r²SCAN run on Sc₆Ir₃CuAg₂ (Immm, no. 71) finished: volume = 17.5 Å³/atom
r2SCAN0 run on CsLaP₄O₁₂ (P2₁, no. 4) finished: volume = 16.3 Å³/atom; vs observed: volume = 16.23 Å³/atom (293 K, diffraction)
r2SCAN+rVV10 run on C₃₂H₃₀N₁₀O₄S₂ (P1̄, no. 2) finished: volume = 9.6 Å³/atom
r²SCAN run on In3Al3P2Sb4 (P3m1), at 1.5 GPa finished: volume = 28.3 Å³/atom